We ran LDA on NaCl-type BiSc and found that its volume is 25.3 Å^3/atom. When Sr$_2$Au$_2$Bi intermetallic (#127) is calculated with r²SCAN, the volume is 28.7 Å^3/atom. We ran vdW-DF-cx on Bi$_2$BrLaO$_4$ (#123) and found that its volume is 18.4 Å^3/atom. We ran PBE0 on trigonal BaF$_6$FeIn (P3m1) and found that its volume is 15.5 Å^3/atom. When NH4VO(PO4)·H2O (P21) is calculated with r2SCAN+U+rVV10, the volume is 9.0 Å^3/atom. Experimentally, NH4VO(PO4)·H2O (P21) has a volume of 9.38 Å³/atom (298 K, diffraction). We ran r2SCAN+rVV10 on In$_2$SeTe$_2$ (#9) and found that its volume is 33.9 Å^3/atom. We ran r2SCAN+rVV10 on layered double perovskite Cl$_{12}$Cs$_4$CuSb$_2$ and found that its volume is 29.7 Å^3/atom. When cesium sodium zinc fluoride (Cs$_2$NaZnF$_6$) (#225) (pressure: 16 GPa) is calculated with r2SCAN+D3(BJ), the volume is 13.2 Å^3/atom. We ran r²SCAN on calcium rhodium gallium nitride (Ca$_2$RhGaN) (#123) and found that its volume is 18.9 Å^3/atom. When RuOI2 (Immm) is calculated with vdW-DF3-opt2, the volume is 24.1 Å^3/atom. We ran r2SCAN-L on antiperovskite Ca$_3$OSn (-1.5% strain applied along the [111] axis) and found that its volume is 22.0 Å^3/atom. Experimentally, unstrained Ca3OSn (Pm-3m) has a volume of 22.59 Å³/atom (diffraction). When Sr$_2$Pt$_3$AuGa$_4$ intermetallic (#115) is calculated with r²SCAN, the volume is 20.2 Å^3/atom. We ran HSE06 on cobalt nickel germanide (Co$_7$NiGe$_4$) (#12) (remark: doubtful: the cell isn't fully relaxed) and found that its volume is 11.8 Å^3/atom. We ran LDA on lanthanum germanide (LaGe$_5$) (#71) (+2.25% biaxial strain parallel to (100)) and found that its volume is 20.8 Å^3/atom. When Sm$_2$Ru$_5$Ga$_9$ intermetallic (#139) is calculated with r²SCAN, the volume is 16.0 Å^3/atom. As measured, Sm2Ru5Ga9 (I4/mmm) has a volume of 16.05 Å³/atom (293 K, diffraction). We ran r2SCAN+rVV10 on AuCs$_2$PS$_4$ (#57) and found that its volume is 30.2 Å^3/atom. When indium aluminum antimonide (In$_3$AlSb$_4$) (#25) is calculated with LDA, the volume is 32.6 Å^3/atom. We ran r²SCAN on CaZn3Al4 (P4/mmm) and found that its volume is 18.4 Å^3/atom. We ran SOGGA11 on Ni$_5$PdSn$_2$ intermetallic (#139) and found that its volume is 14.4 Å^3/atom. When PdAgZnTl intermetallic (#216) is calculated with optB88-vdW, the volume is 18.6 Å^3/atom. We ran HSE06 on CdAlSbS (R3m) and found that its volume is 27.4 Å^3/atom. We ran r2SCAN+U on rubidium manganese fluoride (Rb$_2$MnF$_5$) (#123) and found that its volume is 18.9 Å^3/atom. When Li$_3$SbSe$_3$ (#33) is calculated with r2SCAN+rVV10, the volume is 22.1 Å^3/atom. When lithium samarium yttrium telluride (Li$_4$SmY$_3$Te$_8$) (#166) is calculated with r2SCAN+rVV10, the volume is 28.7 Å^3/atom. We ran r²SCAN on a random alloy of Te$_{0.938}$Se$_{0.062}$O$_3$ (#167) and found that its volume is 11.4 Å^3/atom. We ran r²SCAN on potassium indium fluoride (KInF$_4$) (#63) and found that its volume is 17.4 Å^3/atom. We ran r2SCANh on O$_7$Se$_3$Si$_2$Sm$_4$ (#141) and found that its volume is 16.0 Å^3/atom. When V$_4$PdZn intermetallic (#123) is calculated with PET-OMat-S (machine-learned potential), the volume is 13.9 Å^3/atom. We ran r²SCAN on PSSi$_2$TaZr (#129) and found that its volume is 16.1 Å^3/atom. When monoclinic NbTe$_2$ is calculated with rev-vdW-DF2, the volume is 26.2 Å^3/atom. In the lab, it shows a volume of 26.20 Å³/atom (diffraction). We ran r²SCAN on cobalt beryllium germanide (Co$_3$BeGe$_2$) (#38) and found that its volume is 12.9 Å^3/atom. When Cd2ZnO3 (Imm2) is calculated with r²SCAN, the volume is 14.6 Å^3/atom.